compound  space group  system  observed  method  remark  result
V<sub>5</sub>Se<sub>2</sub>  I4/mmm  strained +1.5% in shear between [100] and [001]  -  HSE12  -  DOS within ~0.2 eV of E<sub>F</sub> 0.488 states/eV per atom
NbK<sub>2</sub>Cl<sub>2</sub>Br<sub>4</sub>  C2/m  (110) surface, film thickness 11.7 Å  -  DFT-PBEsol  -  DOS within ~0.2 eV of E<sub>F</sub> 1.139 states/eV per atom
Nb<sub>3</sub>Mo<sub>2</sub>N<sub>5</sub>  P-6m2  -  -  DFT-PBEsol  -  DOS within ~0.2 eV of E<sub>F</sub> 0.413 states/eV per atom; Voigt–Reuss–Hill shear modulus 192.4 GPa; isotropic Young's modulus in the Voigt–Reuss–Hill (VRH) scheme 488.4 GPa; elastic stiffness c11 616.6 GPa; elastic stiffness c12 184.2 GPa; elastic stiffness c13 208.9 GPa
TaP (tantalum phosphide)  P-62m  -  -  AM05  -  DOS within ~0.2 eV of E<sub>F</sub> 0.399 states/eV per atom
AuNi<sub>2</sub>  Fd-3m  -  -  DFT-PBEsol  -  DOS within ~0.2 eV of E<sub>F</sub> 0.984 states/eV per atom; direction-averaged Drude plasma frequency 4.963 eV; ρ × λ (directional average) 7.556 10⁻¹⁶ Ω m²
YFe2GeP  I4mm  -2.4% uniaxial strain along [110]  -  DFT (r2SCAN)  -  DOS within ~0.2 eV of E<sub>F</sub> 0.563 states/eV per atom; strain energy per atom 7.925 meV/atom; axial stress under uniaxial loading (tensile positive) -7.053 GPa
NbV2C  Cmcm  -  -  SCAN  -  DOS within ~0.2 eV of E<sub>F</sub> 0.462 states/eV per atom
SnHf<sub>2</sub>S<sub>4</sub>Te<sub>2</sub>  P3m1  (0001) plane strained biaxially by -0.8%  -  r2SCAN-L  -  DOS within ~0.2 eV of E<sub>F</sub> 0.213 states/eV per atom
SnAu<sub>2</sub>In<sub>5</sub>Sb  Imm2  -  -  OFR2  -  DOS within ~0.2 eV of E<sub>F</sub> 0.396 states/eV per atom
IrRuBaGe<sub>2</sub>  I-4m2  (100) surface, film thickness 17.1 Å  -  DFT (r2SCAN)  -  DOS within ~0.2 eV of E<sub>F</sub> 0.421 states/eV per atom
AuAgIr<sub>2</sub>Lu<sub>4</sub>C<sub>2</sub>  I4/mmm  -  -  MVS  -  DOS within ~0.2 eV of E<sub>F</sub> 0.238 states/eV per atom
ZrNb4Co  P4/mmm  -  -  DFT-PBEsol  -  DOS within ~0.2 eV of E<sub>F</sub> 1.245 states/eV per atom
Ru<sub>2</sub>Sc<sub>4</sub>Li  R-3m  -  -  rVV10  -  DOS within ~0.2 eV of E<sub>F</sub> 0.681 states/eV per atom
InRu<sub>2</sub>Ti<sub>2</sub>  P4/mbm  -  -  DFT-PBEsol  -  DOS within ~0.2 eV of E<sub>F</sub> 0.887 states/eV per atom
HgV  R-3m  -  -  DFT (r2SCAN)  not the ground state; doubtful: it relaxed to a cell whose proportions differ from the given one's by over 8%  DOS within ~0.2 eV of E<sub>F</sub> 0.830 states/eV per atom; mean Fermi speed 2.663 10⁵ m/s; spin polarization near E<sub>F</sub> 50.55 %; highest spin moment of any atom 2.210 μ_B; E − E(P21/m) 69.49 meV/atom
Mn<sub>2</sub>NbHf  Fm-3m  (110) surface, film thickness 6.5 Å  -  optB88-vdW  -  DOS within ~0.2 eV of E<sub>F</sub> 1.066 states/eV per atom; spin polarization near E<sub>F</sub> -38.57 %; highest spin moment of any atom 1.977 μ_B
ZnVNb<sub>2</sub>  P4/mmm  -  -  TM  -  DOS within ~0.2 eV of E<sub>F</sub> 0.868 states/eV per atom; mean Fermi speed 3.273 10⁵ m/s
cubic lanthanum orthoferrite  -  -  LaFeO3 (orthorhombic perovskite, Pnma): ordered moment = 4.6 μB (for Fe)  DFT (r2SCAN)  -  DOS within ~0.2 eV of E<sub>F</sub> 0.298 states/eV per atom; spin polarization near E<sub>F</sub> -36.73 %; highest spin moment of any atom 3.566 μ_B
W<sub>4</sub>V  R-3m  -  -  DFT (r2SCAN)  -  DOS within ~0.2 eV of E<sub>F</sub> 0.390 states/eV per atom; direction-averaged Drude plasma frequency 6.731 eV; ab-plane unscreened plasma frequency 6.855 eV; intraband plasma frequency ω<sub>p</sub> (E ∥ c) 6.477 eV; ρ × λ (directional average) 9.541 10⁻¹⁶ Ω m²; ab-plane ρ × λ 9.344 10⁻¹⁶ Ω m²
TaZrHfSe<sub>6</sub>  Cm  fixed HfZrTaS<sub>6</sub> cell  -  r2SCAN+D3(BJ)  -  DOS within ~0.2 eV of E<sub>F</sub> 0.281 states/eV per atom; Voigt–Reuss–Hill shear modulus 45.78 GPa; isotropic Young's modulus in the Voigt–Reuss–Hill (VRH) scheme 113.9 GPa; Poisson's ratio ν<sub>H</sub> in the Hill approximation 0.244
Ga<sub>3</sub>RuMg<sub>2</sub>  R-3m  (0001) plane strained biaxially by -3%  -  DFT-PBEsol  -  DOS within ~0.2 eV of E<sub>F</sub> 0.360 states/eV per atom; strain energy per atom 18.01 meV/atom; mean in-plane stress σ<sub>∥</sub> (positive = tensile) -6.286 GPa
NiTe  R-3m  -  -  HSE12s+SOC  -  DOS within ~0.2 eV of E<sub>F</sub> 0.531 states/eV per atom; mean Fermi speed 6.401 10⁵ m/s
Pd<sub>2</sub>Ta  I4/mmm  (001) surface, film thickness 8.4 Å  -  optPBE-vdW  -  DOS within ~0.2 eV of E<sub>F</sub> 0.998 states/eV per atom
LaCo2Al2B  P4/mmm  -  -  hybrid DFT (HSE06)  -  DOS within ~0.2 eV of E<sub>F</sub> 0.381 states/eV per atom; spin polarization near E<sub>F</sub> 23.82 %; highest spin moment of any atom 1.018 μ_B